Computed values

BiSrNa (space group P-62m) by r²SCAN+rVV10 -> Bi 6s PDOS per atom integrated over occupied states 1.8, centroid of the occupied Bi 6s PDOS (E_VBM = 0) -9.82 eV, Bi 6p PDOS per atom integrated over occupied states 4.9, centroid of the occupied Bi 6p PDOS (E_VBM = 0) -1.23 eV
Mg4AlSn (space group P4/mmm) by r2SCAN -> ρλ along the c-axis 22.17 10⁻¹⁶ Ω m²
indium antimonide (space group Cmcm), -1% biaxial strain in the (010) plane by PET-MAD-S 1.6 (machine-learned potential) -> V/N 28.1 Å³/atom [experiment: unstrained InSb (F-43m): volume 33.85 Å³/atom (diffraction)]
copper disulfide (110)/pentaniobium trisilicide (110) interface by r²SCAN+rVV10 -> work per unit area to separate the interface into two free surfaces 3.95 J/m², closest atomic contact across the interface 2.22 Å, contact potential difference Φ(film) − Φ(substrate) 1.39 eV